[DFT (PBEsol)] Li5Mg2In2Al intermetallic [R-3m]: volume = 17.8 Å³ per atom
[DFT (r2SCAN)] RbScH4 (rubidium scandium hydride) [P4/mmm]: volume = 16.7 Å³ per atom
[PBE+D3(BJ)] NiPS3 [C2/m], biaxial ε_∥ = -0.5%, (001) plane: volume = 17.5 Å³ per atom
[DFT (PBEsol)] HfTi2N3 (hafnium titanium nitride) [P-3m1]: volume = 10.0 Å³ per atom
[PET-MAD-S 1.6 (machine-learned potential)] Ag5ClIPS4 [Pm]: volume = 22.8 Å³ per atom
[non-SCC DFTB (tight binding)] BN [F-43m], +2.4% uniaxial deformation along [110]: volume = 6.5 Å³ per atom [experiment: unstrained BN (F-43m): volume = 5.91 Å³/atom (diffraction)]
[DFT (r2SCAN)] cubic Laves phase CaIr2: volume = 17.9 Å³ per atom
[DFT (r2SCAN)] CsAl(SO4)2 [P-3]: volume = 14.6 Å³ per atom
[DFT (PBE)] CsCl-type AlRu: volume = 13.5 Å³ per atom [experiment: volume = 13.39 Å³/atom (diffraction)]
[DFT (PBE)] LiAgCl2 [P4/mmm]: volume = 20.5 Å³ per atom
[DFT (r2SCAN)] Sr2Ge [Fm-3m]: volume = 37.2 Å³ per atom [experiment: Sr2Ge (Pnma): volume = 33.67 Å³/atom (diffraction)]
[PET-MAD-S 1.6 (machine-learned potential)] D022 Al3Nb, pressure: 15 GPa: volume = 14.3 Å³ per atom